Calculated properties

According to r2SCAN, monoclinic FeNi2PdPt (P2_1/m, #11) has a bulk resistivity times mean free path along the axis where the product is largest of 12.5 ×10⁻¹⁶ Ω m² and a spin polarization of the current of 72 %.
According to r2SCAN+rVV10, P63/mmc Pt2B(0001) on I-42d CuGaS2(101) (remark: this method failed a lab check: work of separation) has a work of separation per unit area of 1.89 J/m².
At the r2SCAN with HSE06's shift level, amorphous Ti31Zr28Hf26La15 oxide (remark: a learned potential made the glass) shows a computed band gap energy by the Tauc method of 4.530 eV and an index of refraction at 633 nm of 2.184.
At the HSE06 level, rhombohedral MgSc2SiO6 (R-3, #148) shows a unit-cell edge length a of 5.190 Å, a lattice constant c of 12.69 Å, a density of 4.012 g/cm^3 and a mean NN distance of 1.871 Å.
According to PBEsol, tetragonal SrCuSn3 (I4mm, #107) has a min. optical phonon freq. at Γ (imag. as negative) of 58.60 cm⁻¹, a basal-plane resistivity due to electron-phonon scattering at 300 K of 14.47 uOhm cm, a c-axis ρ_e-ph at 300 K of 83.70 uOhm cm, a dimensionless electron–phonon coupling λ_el-ph of 0.450 and an electronic mean free path ℓ at 300 K of 9.383 nm.
According to SOGGA, tetragonal NaCa2SbO (P4/mmm, #123) has a min. optical phonon freq. at Γ (imag. as negative) of 123.2 cm⁻¹.
At the r2SCAN with spin–orbit coupling level, orthorhombic Y2CrN3 (Immm, #71) shows an orbital moment of Cr for a-axis magnetisation of -0.014 μ_B and a chromium orbital moment m_orb for S ∥ c of -0.017 μ_B.
At the OFR2 level, FePd (I41/amd) (-0.5% biaxial strain in the (001) plane) shows a net magnetic moment μ of 1.7 μ_B/atom. Experimentally, unstrained FePd (alloy, Fm-3m) has a saturation moment per atom of 1.685 μB (magnetic induction).
At the r2SCAN+rVV10 level, monoclinic CsC4O3SF9 (P2_1, #4) shows an in-plane conduction-band effective mass of 2.9 m0, an electron density-of-states effective mass of 3.8 m0, a conduction-band effective DOS at 300 K of 1.9e+20 cm^-3, a ΔE to next CB of 0.00 eV, a hole effective mass of 7.9 m0 and an in-plane effective mass of holes of 5.3 m0.
At the PBEsol level, tetragonal AgIn2Sn2 (I4mm, #107) shows a unit-cell edge length a of 3.249 Å, a lattice constant c of 22.59 Å, a density of 8.004 g/cm^3, a mean NN distance of 3.100 Å and a smallest interatomic separation of 2.991 Å.
At the r2SCAN level, the (013) facet of orthorhombic Gd2Ni2Al (Immm, #71) shows a work function φ of 3.5 eV.
At the HISS level, the (001) facet of cubic AgAl (Fd-3m, #227) (d_slab = 8.0 Å) shows a computed band gap E_g of 0.0 eV.
At the DD-r2SCANH level, monoclinic MgSc4Al6O16 (C2/m, #12) shows a computed band gap E_g of 7.8 eV.
According to r2SCAN, hexagonal NbZn15 (P-6m2, #187) has a volume-normalised absorption cross-section of a small spherical particle in water over 400–700 nm of 8.2 μm²/μm³ and a volume-normalised absorption cross-section of a small spherical particle in water over 700–1350 nm of 3.0 μm²/μm³.
According to r2SCAN, hexagonal MgPt2Zn3 (P6/mmm, #191) has a DOS at E_F with SOC of 0.32 per eV per atom and a spin-orbit-corrected cohesive energy E_coh of 3.26 eV per atom.
At the HSE06 level, tetragonal Pd4Ag3Al (I4/mmm, #139) shows a computed band gap E_g of 0.0 eV.
At the HSE06 level, a Ca–vacancy defect pair (CaAl–VAl) in alpha-Al2O3 (remark: Ca_Al–v_Al(+3) can rearrange into a lower defect; the host may rearrange around Ca_Al–v_Al(+3); Ca_Al–v_Al can rearrange into a lower defect; v_Al(+3) can rearrange into a lower defect; the host may rearrange around v_Al(+3); v_Al can rearrange into a lower defect) shows a pairing energy (Fermi energy at the valence band edge, isolated defects minus complex) of 0.62 eV.
At the r2SCAN level, tetragonal Ba4MgAg (P4/mmm, #123) shows a spectral reflectance R(λ) at 450 nm of 42 %, a spectral reflectance R(λ) at 550 nm of 44 %, a spectral reflectance R(λ) at 633 nm of 48 % and a spectral reflectance R(λ) at 650 nm of 50 %.
At the optB86b-vdW level, cubic CaF2 (Fm-3m, #225) shows a bulk modulus of 85 GPa. Measurements on CaF2 (Fm-3m) find a bulk modulus of 82.7 GPa (cubic, single crystal).
At the r2SCAN+rVV10 level, triclinic C6H6N10O8 (P-1, #2) shows a n(C 2p) per atom summed over filled states of 2.2, a normalized first moment of the occupied C 2p projected density of states about the VBM of -5.31 eV, a n(H 1s) per atom summed over filled states of 0.5, a normalized first moment of the occupied H 1s projected density of states about the VBM of -7.70 eV, a n(O 2p) per atom summed over filled states of 4.4 and a normalized first moment of the occupied O 2p projected density of states about the VBM of -3.70 eV.
At the r2SCAN level, tetragonal Co2CuSi2 (P4/mbm, #127) shows a mean Bader basin volume V_Bader of Co of 11.4 Å³, a mean Bader basin volume V_Bader of Cu of 11.4 Å³ and a mean Bader basin volume V_Bader of Si of 10.5 Å³.
According to PBEsol, Si at the B position (SiB) (next to 3 As and 1 P) in trigonal In3B3P5As (P3m1, #156) (substituted fraction x = 1/9) has an average DOS within approximately ±0.4 eV of the Fermi level of 0.135 states/eV per atom.
According to r2SCAN+rVV10, monoclinic TlSrGeCl5 (C2/c, #15) has an E_form of -1.7 eV per atom.
At the r2SCAN level, rhombohedral Sr3Pd7In2 (R-3m, #166) shows a width of the hyperbolic region of 0.00 eV and an average imaginary part of the interband relative permittivity (800–2500 nm) of 32.